First-principles data

trigonal Pb<sub>2</sub>SnAs<sub>2</sub>S<sub>6</sub> (#147) by r2SCAN+rVV10 → energy above hull 78 meV/atom, cohesive energy 3.49 eV/atom, density 5.17 g/cm³, formation energy with spin-orbit coupling -0.330 eV/atom
monoclinic AgBi<sub>2</sub>TaO<sub>6</sub> (#14) by r2SCAN meta-GGA → hole mass (along b) 0.97 m_e, hole mass (at 8° from a) 1.0 m_e, hole mass (at 8° from the normal to the ab plane) 2.3 m_e
CeSe2Br2 (C2/m) by r2SCAN+rVV10 → isochoric specific heat at 298 K 0.263 J/(g K)
monoclinic potassium zinc phosphate (#4) by a hybrid's calculation of manganese's light (HSE06 ΔSCF on r2SCAN+U's structure, scaled to measurement) → energy of Mn²⁺'s emission 2.395 eV
orthorhombic ordered Sr<sub>2.5</sub>Ca<sub>0.5</sub>AlO<sub>4</sub>F (#42), strontium vacancy, on the 8d position, fractional coordinates 0.17, 0, 0.34 by r2SCAN with HSE06 band edges (remark: further charges may be stable) → zero phonon line (electron capture at charge -1) 4.46 eV, relaxation energy (electron capture at charge -1) 1.44 eV, mean phonon energy (electron capture at charge -1) 55 meV, lower bound on the Huang Rhys factor (electron capture at charge -1) 26.2, classical barrier to nonradiative capture (electron capture at charge -1) 1.58 eV, emission peak if radiative (electron capture at charge -1) 3.02 eV
orthorhombic Ca<sub>3</sub>SSe<sub>2</sub> (#71) by TASK → hole mass (harmonic mean over directions) 0.573 m_e
monoclinic KCuCrF<sub>6</sub> (#14) by r2SCAN+U → bulk over shear modulus 2.02, longitudinal sound speed 4.65 km/s, transverse sound speed 2.54 km/s, mean sound speed 2.83 km/s, Debye temperature 354 K, minimum lattice thermal conductivity 0.96 W/(m K)
rhombohedral lanthanum nitride (#160) by r2SCAN meta-GGA → density 6.77 g/cm³, cohesive energy 5.89 eV/atom [experiment: LaN (Fm-3m): density 6.9 g/cm³ (X-ray density), cohesive energy 6.26 eV per atom]
Ca2PdZn2 (Immm), (101) surface, ending in half a plane of Zn over Ca by r2SCAN meta-GGA → tensile surface stress averaged over directions 0.6 N/m
monoclinic ScNiZn<sub>11</sub> (#12) by r2SCAN meta-GGA → absorption of a small sphere in water (400 to 700 nm) 11 μm²/μm³, absorption of a small sphere in water (700 to 1350 nm) 4.7 μm²/μm³
tetragonal Ir<sub>3</sub>PtGa<sub>4</sub> (#123) by vdW-DF2 → density of states within about 0.2 eV of the Fermi level 0.283 states/eV per atom
BaSrW2O8 (I-4m2) by r2SCAN meta-GGA → field gradient Vzz (Ba) 6.13 ×10²¹ V/m², field gradient's asymmetry (Ba) 0.00, quadrupole coupling size (Ba) 35.0 MHz, highest NQR line (Ba) 17.5 MHz, field gradient Vzz (Sr) 2.17 ×10²¹ V/m², field gradient's asymmetry (Sr) 0.00
Cs2S2O3·H2O (C2/m) by r2SCAN meta-GGA → highest polar longitudinal frequency 3535 cm-1
rhombohedral Sb<sub>2</sub>SiTe<sub>4</sub> (#166) by r2SCAN+rVV10 (remark: has imaginary modes; may be too low, without LO-TO splitting) → highest phonon frequency 238 cm-1
triclinic C<sub>14</sub>H<sub>14</sub>Cl<sub>2</sub>N<sub>2</sub>O<sub>4</sub> (#2) by r2SCAN+rVV10 → electron effective mass 26.00 m_e
hexagonal CaGaSn (#194), tin-119 Mössbauer spectra by r2SCAN meta-GGA → isomer shift against CaSnO3 or SnO2 (Sn) 1.90 mm/s, quadrupole splitting (Sn) 0.67 mm/s, field gradient Vzz (Sn) -8.13 ×10²¹ V/m², field gradient's asymmetry (Sn) 0.00
tetragonal FeRh<sub>5</sub>Ga<sub>2</sub> (#139) by r2SCAN meta-GGA → absorption of a small sphere in water (400 to 700 nm) 11 μm²/μm³, absorption of a small sphere in water (700 to 1350 nm) 3.0 μm²/μm³
BiCuO3 (Pnma) by r2SCAN + SOC → valence spin splitting 0.00 meV, valence spin splitting coefficient α 0.00 eV Å, conduction spin splitting 0.00 meV, conduction spin splitting coefficient α 0.00 eV Å
cubic ScPdZnAl (#216) by r2SCAN meta-GGA → unscreened plasma energy of free electrons 4.81 eV, lowest plasmon 14.35 eV, plasmonic quality −ε1/ε2 at 633 nm 0.63, sunlight absorbed by an opaque piece 44 %, daylight through a 10 nm film 38 %, mean interband ε2 from 800 to 2500 nm 26
half-Heusler NdPdBi by r2SCAN + SOC (remark: The undoped crystal's own electrons and holes change the coefficient by 10 μV/K or more up to 10¹⁹ per cm³ at 300 K, up to 10¹⁹ at 600 K and up to 10²⁰ at 900 K, and the second set's often at heavier doping and lower temperature too. Those values, of which some even have their sign reversed, hang on the gap, and on giving electrons and holes the same relaxation time. In the DFT code and without spin-orbit coupling, HSE06 gives these bands a gap of 0.35 eV) → undoped Seebeck coefficient with scattering by density of states (300 K) 222 μV/K, undoped Seebeck coefficient with scattering by density of states (600 K) 135 μV/K, undoped Seebeck coefficient with scattering by density of states (900 K) 101 μV/K
Zr6AlSn2 (P-62m) by r2SCAN meta-GGA (remark: metallic, and in good metals electrons carry most of the heat) → bulk over shear modulus 1.87, longitudinal sound speed 5.32 km/s, transverse sound speed 2.98 km/s, mean sound speed 3.31 km/s, Debye temperature 349 K, minimum lattice thermal conductivity 0.79 W/(m K)
cubic ZnCr<sub>2</sub>Te<sub>4</sub> (#227), neutral zinc vacancy, supercell size: 28 atoms, reference: pure elements by vdW-DF2 (remark: doubtful: it includes the strain energy of another functional's geometry) → formation energy 0.47 eV
vertical WSi<sub>2</sub>N<sub>4</sub>/Mo<sub>0.5</sub>W<sub>0.5</sub>Se<sub>2</sub> heterostructure of monolayers by r2SCAN+rVV10 with HSE06 band edges (remark: this method failed a lab check: barrier for holes) → hole barrier from the lower sheet into the upper 0.285 eV
monoclinic RbPuTiCl<sub>6</sub> (#15) by HSE06 hybrid DFT → sizes of the largest moments within atomic spheres (Pu) 4.75 μB, sizes of the largest moments within atomic spheres (Ti) 1.52 μB
monoclinic ordered K<sub>1.5</sub>Na<sub>0.5</sub>ZrTe<sub>3</sub> (#12) by r2SCAN+rVV10 → bulk modulus 29 GPa
(110) tetragonal VHfTaC<sub>3</sub> surface (#107), thickness t = 6.6 Å by SOGGA (remark: doubtful: it includes the strain energy of another functional's geometry) → surface energy 1.64 J/m2
tetragonal AgHg<sub>2</sub>AlSe<sub>4</sub> (#121) by r2SCAN+rVV10 → bulk modulus 56 GPa
Co5Ni3 (Cmmm) by r2SCAN meta-GGA → elastic constant (C44) 146 GPa, elastic constant (C55) 180 GPa, elastic constant (C66) 152 GPa
tetragonal KMgBi (#129), calculated at 300 K by r2SCAN+rVV10 → median free path (heat carriers) 38 nm, median speed (heat carriers) 1.6 km/s, median lifetime (heat carriers) 22 ps
Zr2CoPtSi2 (C2/m) by PET-OMat-S (machine-learned potential) → formation energy -0.95 eV/atom
orthorhombic plutonium triiodide (#63) by r2SCAN+rVV10 → density 6.93 g/cm³ [experiment: density 6.92 g/cm³]
Nb4ZnGaC2 (P-6m2) by r2SCAN meta-GGA → mean Bader charge (Nb) 1.28 e, mean Bader charge (Zn) -0.64 e, mean Bader charge (Ga) -0.71 e, mean Bader charge (C) -1.89 e